Simulation summary

Formula & Symmetry & Theory & V/N [Å³/atom] & experiment \\
\hline
TiN (titanium nitride) & - & DFT (r2SCAN) & 9.5 & volume 9.49 Å³/atom (diffraction) \\
RbHg2AsBr2 & P-4m2 & DFT (r2SCAN) & 34.0 & - \\
Br2 Fr2 O1 Rb2 & I4/mmm, #139 & DFT (r2SCAN) & 40.2 & - \\
CdTe (cadmium telluride) & Cmc21, #36 & DFT-PBEsol & 34.2 & CdTe (F-43m): volume 34.01 Å³/atom (diffraction) \\